[an estimate of Ce³⁺'s light (r²SCAN+U ΔSCF and a learned potential's force constants, scaled to measurement)] monoclinic Gd₂GeB₂O₈ [P2₁/c]: estimated energy of Ce³⁺'s 5d-4f emission = 2.99 eV
[r2SCAN meta-GGA] orthorhombic Gd₂PuO₆ [Immm]: sizes of spin moments (with spin-orbit coupling, Gd) = 6.82 μB, sizes of spin moments (with spin-orbit coupling, Pu) = 2.04 μB, net spin moment (with spin-orbit coupling) = 15.85 μB per formula unit